rhombohedral ordered GaTe0.5Se0.5 in No. 160; r²SCAN+D3(BJ); cell volume per atom 27 Å3/atom
monoclinic C6H14N8O4 in No. 14; r²SCAN+rVV10; electron density-of-states effective mass 7.5 m₀; conduction-band effective DOS at 300 K 5.1e+20 cm⁻³; E_CB2 − E_CB1 0.00 eV; hole effective mass 4.9 m₀; hole density-of-states effective mass 8.1 m₀; valence band effective density of states Nv at 300 K 5.7e+20 cm⁻³
monoclinic lanthanum monosilicate; DFT (r2SCAN); energy separation between the two highest valence bands 0.00 eV
cubic Cs4Pa3NpS12 in No. 229; r²SCAN+rVV10; energy above hull (E_hull) 22 meV atom⁻¹; atomisation energy per atom 5.04 eV atom⁻¹; mass density 5.29 g/cm³
orthorhombic InB6N4P3 in No. 44; DFT (LDA); calculated lowest direct bandgap 0.272 eV
BaTa(PO4)2 in C2/m; DFT (r2SCAN); stiffness matrix element C46 -12.9 GPa
ScCuAg in I4mm; DFT (r2SCAN); stiffness matrix element C11 131 GPa; stiffness matrix element C12 95.8 GPa; stiffness matrix element C13 80.1 GPa; stiffness matrix element C33 171 GPa; stiffness matrix element C44 48.5 GPa; stiffness matrix element C66 88.2 GPa
tetragonal KTlMgF4 in No. 107; r²SCAN shifted to the HSE06 gap; refractive index for 589 nm light polarised normal to the c axis 1.68; real part of the refractive index for E ∥ c at 589 nm 1.64
C15H16N2O5S in P-1; r²SCAN+rVV10; Vzz(S) 17.8 ×10²¹ V/m²; (Vxx − Vyy)/Vzz at the S site 0.61; S quadrupolar coupling magnitude 29.9 MHz; position of the highest-frequency peak in the sulfur NQR spectrum 15.9 MHz
tetragonal Ca2MgAg3Ga4 in No. 115; DFT (r2SCAN); lightness (L*) 86; a* (CIELAB colour) 6; yellowness (b*) 17; chroma in the CIE L*a*b* colour space 18
rhombohedral LiSr3RuO6 in No. 167; DFT (r2SCAN); Pugh ratio (K/G) 1.87; longitudinal wave speed cL 5.90 km s⁻¹; S-wave velocity VS 3.30 km s⁻¹; Debye velocity 3.67 km s⁻¹; characteristic Debye temperature Θ 459 K; κph,min 1.2 W/(m K)
tetragonal MnIrPtGa in No. 119; DFT (r2SCAN); Ga 4s orbital occupancy per atom 1.2; DOS-weighted average of E − EF over occupied Ga 4s states -7.91 eV; Ga 4p orbital occupancy per atom 2.4; DOS-weighted average of E − EF over occupied Ga 4p states -4.73 eV
triclinic barium pyroborate in No. 2; hybrid DFT (HSE06); calculated VBM–CBM gap 5.6 eV
amorphous In35Sn34Zn31 oxide; r²SCAN with HSE06's shift (remark: a learned potential made the glass); refractive index at a wavelength of 633 nm 2.102
triclinic Bi2CuF11 in No. 2; hybrid DFT (HSE06); calculated VBM–CBM gap 0.0 eV
hexagonal Cs2K3CuAs2 in No. 194; r²SCAN+rVV10; electron density-of-states effective mass 0.30 m₀; conduction-band effective DOS at 300 K 4.2e+18 cm⁻³; E_CB2 − E_CB1 0.43 eV; hole effective mass 1.6 m₀; hole density-of-states effective mass 3.8 m₀; valence band effective density of states Nv at 300 K 1.8e+20 cm⁻³
MnV2TeO7 in P-1, at 600 K; r²SCAN+U; 50% thermal conductivity accumulation frequency at 100 nm grain size 53 cm⁻¹; 90% thermal conductivity accumulation frequency at 100 nm grain size 212 cm⁻¹
non-crystalline SiC3 (density 2.468 g/cm³); r²SCAN+rVV10 (remark: a learned potential made the glass); Young's modulus of elasticity 213.377 GPa; CN_avg 3.388; mean bond length 1.703 angstrom; E_form 0.540 eV atom⁻¹; hydrostatic pressure P -0.424 GPa
cubic Pt (111)/tetragonal WSi2 (101); r²SCAN+rVV10; interfacial work of separation 4.46 J m-2; shortest distance across the interface 2.23 angstrom; contact potential difference V_CPD 0.663 eV
LiTlSrBr4 in P21/m; r²SCAN+SOC; VB spin splitting 0.00 meV; α (VB spin splitting) 0.00 eV Å; CB spin splitting 0.00 meV; spin-splitting strength α in the conduction band 0.00 eV Å
orthorhombic K4Na2Li2Te3Se in No. 42; AK13; average high-frequency dielectric constant 3.250; isotropically averaged refractive index n(λ → ∞) 1.803
monoclinic TiSnMoO7 in No. 11; r²SCAN+rVV10; shear modulus 52 GPa; Young's modulus of elasticity 132 GPa
rhombohedral KNdTe2 (10-11)/cubic InP (110) heterojunction; r²SCAN+rVV10 with HSE06 band edges (remark: 4f levels left out); ΔEv (KNdTe2 relative to InP) 0.26 eV; ΔEc (KNdTe2 relative to InP) 0.46 eV
tetragonal Ni3HgAl2 in No. 123; SG4; cell volume per atom 13 Å3/atom
RbTbSe2 in R-3m; AM05; a-axis lattice constant 4.205 angstrom; c 23.757 angstrom [lab value: a = 4.22, c = 23.631 Å (153 K, X-ray diffraction)]
tetragonal TiCoIr2 in No. 123; DFT (r2SCAN); plasma energy 4.62 eV; Fermi-surface rms average of vF 3.89 ×10⁵ m/s; ρλ 10.1 ×10⁻¹⁶ Ω m²; ħω_p,min 4.49 eV; maximum Drude plasma frequency 4.88 eV; ρ0λ along the best axis 8.99 ×10⁻¹⁶ Ω m²
geikielite (MgTiO3) in R-3, interstitial Ti; r²SCAN with HSE06 band edges (remark: further charges may be stable); triple donor level (2+/3+) above Ev 3.75 eV; triple donor level (2+/3+) below Ec 1.55 eV
monoclinic K2SrCu2Cl6 in No. 12; r²SCAN+rVV10; hole effective mass along b 2.1 m₀; hole effective mass at 12° from the a axis 11 m₀; hole eff. mass (12° from ab-plane normal) 44 m₀
tetragonal WPt2Cu in No. 123; DFT (PBEsol); bulk modulus 258 GPa
monoclinic Al2TeSCl2 in No. 8; r²SCAN+rVV10; E_form -1.3 eV atom⁻¹
rhombohedral ZnAlPSe in No. 160, C-on-P substitution; r²SCAN with HSE06 band edges; acceptor level (-/0) above Ev 0.09 eV; acceptor level (-/0) below Ec 2.82 eV
C4H10 in P21/c, -3.6% biaxial strain in the (001) plane, other dimensions held; rVV10 (remark: doubtful: two programs disagree under rVV10); conduction-band effective mass 1.97 m₀